First-principles data

Task: estimate the the RPA on the volume (on r2SCAN's orbitals) result for U3O8(OH)2 (space group P-1).
Answer: RPA equilibrium volume 14.21 Å³/atom
Experiment gives it a volume of 14.16 Å³/atom (diffraction).